Q: What does MACE-MPA-0 (machine-learned potential) give for ZrRuCoAl (space group #216)?
A: The volume is 14.8 Å³ per atom.

Task: estimate the r²SCAN+U result for manganese(II) molybdate (MnMoO4) (space group #113).
Answer: volume 10.8 Å³ per atom
When MnMoO4 (C2/m) is measured, the volume is 14.23 Å³/atom (diffraction).

Q: What does GFN1-xTB (tight binding) give for Co3Si (space group P63/mmc) (+2.4% uniaxial strain along [0001])?
A: The volume is 10.6 Å³ per atom.

Task: estimate the BEEF-vdW result for RuSn2 (space group #140) (-2% equibiaxial strain in (110)).
Answer: volume 19.8 Å³ per atom
Experimentally, unstrained RuSn2 (I4/mcm) has a volume of 19.37 Å³/atom (diffraction).

Q: What does r2SCAN give for Mn4Si7 (space group #116)?
A: The volume is 11.6 Å³ per atom.
In experiments on it, the volume is 12.16 Å³/atom (diffraction).

Q: What does PET-OMat-S (machine-learned potential) give for RePd5 (space group #65) (+2.4% equibiaxial strain in (001))?
A: The volume is 15.4 Å³ per atom.

Task: estimate the r2SCAN result for Y5Cu2Zn (space group #140).
Answer: volume 24.5 Å³ per atom

Task: estimate the r²SCAN+rVV10 result for K5LiBr6 (space group C2/m).
Answer: volume 32.5 Å³ per atom

Task: estimate the r2SCAN result for Y8Mg2In (space group C2/m).
Answer: volume 29.8 Å³ per atom

Task: estimate the rev-vdW-DF2 result for molybdenum(IV) telluride (MoTe2) (space group #187) (at p = 2 GPa).
Answer: volume 25.0 Å³ per atom
Measurements on MoTe2 (P63/mmc) at ambient pressure find a volume of 24.96 Å³/atom (diffraction).

Q: What does B3LYP give for YAg2 (space group #139)?
A: The volume is 22.5 Å³ per atom.

Q: What does r²SCAN+rVV10 give for Ba2SrPbPt2O6 (space group #8)?
A: The volume is 16.4 Å³ per atom.

Q: What does PBEsol give for Zn2CdAl2Se6 (space group P1)?
A: The volume is 24.5 Å³ per atom.

Task: estimate the r2SCAN result for Sc2Ge (space group #63).
Answer: volume 20.8 Å³ per atom

Q: What does r2SCAN give for HfTi2V (space group P4/mmm)?
A: The volume is 18.0 Å³ per atom.

Q: What does r2SCAN give for U2TiC2 (space group C2/m)?
A: The volume is 13.7 Å³ per atom.